Measurements on Ni2SiO4 (Fd-3m) find a volume of 9.30 Å³/atom (293 K, diffraction). According to PBE+D3, gamma-Ni2SiO4 (remark: D3 may have made this false) has an atomic volume of 9.4 Å3/atom. According to DFT (r2SCAN), tetragonal CrRh5Pt2 [I4/mmm] has an atomic volume of 14.0 Å3/atom. According to DFT (PBEsol), cubic Ni16Ti7SbO32 [P-43m] has an atomic volume of 10.2 Å3/atom. At the r2SCAN shifted to the HSE06 gap level, cubic Cu2O [Fd-3m] shows a 589 nm absorption coefficient due to k-conserving transitions of 0.00 per μm and an ideal PCE at 0.5 μm absorber thickness (direct transitions only) of 1.3 %. According to DFT (r2SCAN), cubic Ta2MoRh [Fm-3m] has an intraband plasma frequency of 5.28 eV, a r.m.s. Fermi speed of 4.59 ×10⁵ m/s and a figure of merit ρ_0λ of 8.53 ×10⁻¹⁶ Ω m². At the DFT (r2SCAN) level, the (21-30) facet of hexagonal Nb5Ge3B [P63/mcm] shows a surface energy of 2.13 J m⁻². According to r2SCAN+U, orthorhombic CuPdF4 [Pnc2] has a largest sphere-integrated spin magnetic moment of 1.39 Bohr magnetons. At the r2SCAN+D3(BJ) level, monoclinic ordered Sn0.25Ge0.75S2 [C2/m] shows an atomic volume of 20.6 Å3/atom. According to hybrid DFT (HSE06), monoclinic Pt3Si [C2/m] (-1% biaxial strain in the (100) plane) has an atomic volume of 14.6 Å3/atom. At the DFT (r2SCAN) level, orthorhombic Sr2PdSi3 [Fmmm] shows a zz component of the Pd electric-field-gradient tensor in its principal axis system of 14.9 ×10²¹ V/m², an EFG asymmetry (Pd) of 0.02, an unsigned quadrupole coupling constant (QCC) of Pd of 237 MHz and a highest Pd NQR frequency of 71.2 MHz. At the PBEsol+DMFT level, tetragonal Fe2CrCSn [P4/mmm] (-2% biaxial strain in the (001) plane) shows a largest local d moment surviving at long times in the paramagnet of 0.861 Bohr magnetons, a largest instantaneous d-shell moment m_inst of 2.065 Bohr magnetons and a quasiparticle mass renormalization of 2.369. At the DFT (r2SCAN) level, the (10-11) facet of rhombohedral Ru2Pt3 [R-3m] (outermost layer half a layer of Pt, subsurface Ru, Pt and Pt) shows a mean in-plane tensile surface stress of 3.4 N/m. At the optPBE-vdW level, the (0 1 0) facet of monoclinic ordered PbS0.2Se0.4Te0.4 [C2/m] (8.8 Å film) shows a VBM depth below vacuum of 4.86 eV. According to MACE-MPA-0 (machine-learned potential), Ag10PtAu [Fmmm] (-1.5% biaxial strain in the (100) plane) has a lowest q = 0 optical phonon frequency ν_opt (minus sign if imaginary) of 45.49 cm-1. According to r2SCAN+rVV10, monoclinic AgPSe3 [P21/c] has a zz component of the Ag electric-field-gradient tensor in its principal axis system of 1.66 ×10²¹ V/m², an EFG asymmetry (Ag) of 0.92, a zz component of the P electric-field-gradient tensor in its principal axis system of 1.42 ×10²¹ V/m² and an EFG asymmetry (P) of 0.48. According to DFT (r2SCAN), Ru2ZrIn [Fm-3m] has a NN Ru–In separation of 2.79 Å and a NN Ru–Zr separation of 2.79 Å. At the DFT (r2SCAN) level, trigonal Ca3Pd2Zn2As4 [P-3m1] (remark: metallic, and in good metals electrons carry most of the heat) shows a B/G of 2.14, a longitudinal sound velocity v_L of 4.65 km/s, a transverse sound velocity of 2.50 km/s, a mean sound velocity v_m of 2.79 km/s, a Debye temperature θ_D of 300 K and a κ_min of 0.70 W/(m·K). At the DFT (r2SCAN) level, tetragonal Sr2ZnSi2O7 [P-421m] shows a calculated electronic band gap of 4.59 eV. According to hybrid DFT (HSE06), orthorhombic CsMnCl3·2H2O [Pcca] has an ε_∞ of 2.62, a refractive index n of 1.62, a linear birefringence of 0.080, a sub-gap reflectivity R of 0.056 and an electronic polarizability α_e of 15.9 Å³ per formula unit. At the DFT (r2SCAN) level, the (0 1 0) facet of orthorhombic CaWON2 [Pmc21] (outermost layer O, subsurface Ca) shows an O surface-atom displacement along the outward normal, referenced to the slab center of -0.15 Å. According to DFT (r2SCAN), cubic TiNi4Cu [F-43m] has a lowest q = 0 optical phonon frequency ν_opt (minus sign if imaginary) of 85.76 cm-1. According to DFT (r2SCAN), triclinic AgMg(CO3)2 [P-1] has an effective electron mass at 5° to the a direction of 4.2 mₑ and an electron mass 5° off the [01−1] direction of 14 mₑ. According to r2SCAN+SOC, triclinic K2Na2P4O12·2H2O [P-1] has a VB spin splitting of 0.00 meV, a linear spin-splitting coefficient for holes of 0.00 eV Å, a conduction-band spin splitting Δ_c of 0.00 meV and a conduction band spin splitting parameter α_c of 0.00 eV Å. According to DFT (r2SCAN), SrZn2AlGe [I4mm] has an unscreened free-electron (Drude) plasma energy of 4.62 eV, a minimum unscreened plasma energy over polarizations of 3.16 eV, a position of the lowest plasmon resonance of 12.93 eV, a solar absorptance of an opaque sample of 45 %, a daylight transmission at 10 nm thickness of 22 % and a width of the energy range where the principal components of Re ε differ in sign of 0.07 eV.